Simulation summary

We ran r2SCAN with spin–orbit coupling on LiCrSi₂O₆ pyroxene [C2/c, #15] and found that its orbital moments (spins along b, Cr) is -0.026 μB.
We ran PBEsol on CuInS₂(11-20) [R3m, #160] (film 7.8 angstroms in thickness) and found that its computed band gap is 0.3 eV. When bulk CuInS2 (phase not stated) is measured, the band gap is 1.55 eV (77 K).
When the Zr(0001)/GeS(100) interface is calculated with r2SCAN+rVV10, the shortest distance across is 2.51 Å and the interface dipole is -0.31 eV.
We ran r²SCAN on Cs₄OsO₄ [I4/m, #87] and found that its energy above hull is 0.0 meV/atom, its cohesive energy is 3.88 eV/atom, its density is 5.87 g/cm³ and its formation energy with spin-orbit coupling is -1.409 eV/atom.
We ran r2SCAN with HSE06 band edges on a Br monovacancy in Cs₃B₆H₁₂Se₄Br [P6₃mc, #186] and found that its transition level above valence band (+1/0) is 4.18 eV and its transition level below conduction band (+1/0) is 1.44 eV.
We ran r2SCAN+rVV10 on the Cu(100)/rhombohedral CuAlO₂(01-12) interface (remark: this method failed a lab check: work of separation) and found that its work of separation is 1.34 J/m².
When MnIr₃Zn₂ [Cmmm, #65] is calculated with r²SCAN (remark: metallic, and in good metals electrons carry most of the heat), the bulk over shear modulus is 2.24, the longitudinal sound speed is 4.88 km/s, the transverse sound speed is 2.58 km/s, the mean sound speed is 2.89 km/s, the Debye temperature is 360 K and the minimum lattice thermal conductivity is 0.98 W/(m K).
We ran r²SCAN on GdSc₁₅O₂₄ [P1, #1] and found that its energy of formation is -3.8 eV/atom.
We ran HSE06 on HfW2O8 [C2/m] and found that its computed band gap is 4.9 eV.
We ran r²SCAN on V3Ru7 [Immm] and found that its energy of formation is -0.1 eV/atom.
We ran r²SCAN on La2ScMg [Imm2] and found that its nearest neighbours (Sc–Mg) is 3.07 Å and its nearest neighbours (La–Mg) is 3.43 Å.
When La₂Au₄Zn₃Ge [P-4m2, #115] is calculated with r²SCAN, the unscreened plasma energy of free electrons is 3.91 eV, the least unscreened plasma energy over polarisations is 2.11 eV, the lowest plasmon is 11.71 eV, the plasmonic quality −ε1/ε2 at 633 nm is 0.43, the sunlight absorbed by an opaque piece is 34 % and the daylight through a 10 nm film is 28 %.
We ran r2SCAN+rVV10 on K₂Pd₃Te₄ [Fmmm, #69] and found that its electron mass (along a) is 0.31 m_e, its electron mass (along c) is 0.39 m_e and its electron mass (along b) is 0.80 m_e.
We ran AM05 on La₂InGe [Amm2, #38] and found that its energy of formation is -0.7 eV/atom.
When Sc3NiAl3Ge2 [P-62m] is calculated with r²SCAN, the states at the Fermi level is 0.44 per eV per atom.
We ran r²SCAN on Li₃Cd₈VS₁₂ [P-4, #81] and found that its density is 3.94 g/cm³, its energy above competing phases is 34 meV/atom and its cohesive energy is 3.14 eV/atom.
When SrLa₃Pd₈ [P3m1, #156] is calculated with r²SCAN, the absorption of a small sphere in water (400 to 700 nm) is 14 μm²/μm³ and the absorption of a small sphere in water (700 to 1350 nm) is 4.9 μm²/μm³.
When TaMoReSe₆ [Cm, #8] is calculated with SevenNet-0+D3(BJ) (machine-learned potential), the lowest optical phonon at the zone centre (negative if imaginary) is 40.45 cm⁻¹.
When SnH₃SBr₃ [Pmc2₁, #26] is calculated with r2SCAN+rVV10 shifted to the HSE06 gap, the computed onset above band gap is 0.06 eV, the onset of direct absorption at 10 per μm is 2.34 eV, the direct absorption at 589 nm is 7.2 per μm and the efficiency of an ideal solar cell 0.5 μm thick by direct absorption is 30.6 %.
We ran HSE06 with spin–orbit coupling on n-type carriers in Na₇Al₃O₈ [P-1, #2] and found that its Seebeck coefficient at 900 K (doping 1e+18 per cm³) is -531 μV/K, its Seebeck coefficient at 900 K (doping 1e+19 per cm³) is -334 μV/K and its Seebeck coefficient at 900 K (doping 1e+20 per cm³) is -153 μV/K.
We ran r²SCAN on Ba₂TaN₃(001) [C2/c, #15] (terminated by N over Ba) and found that its outer atoms move out from slab middle (N) is -0.18 Å.
When LaY₂Se₃ [P-3m1, #164] is calculated with r2SCAN+rVV10, the volume is 25 Å³/atom.
When NbMo₂Ge₆ [C222, #21] is calculated with r²SCAN, the mean Bader basin volume (Nb) is 14.1 Å³, the mean Bader basin volume (Mo) is 15.3 Å³ and the mean Bader basin volume (Ge) is 15.7 Å³.
We ran r²SCAN on perovskite SmScO₃ and found that its volume is 13 Å³/atom. Experimentally, it has a volume of 12.70 Å³/atom (diffraction).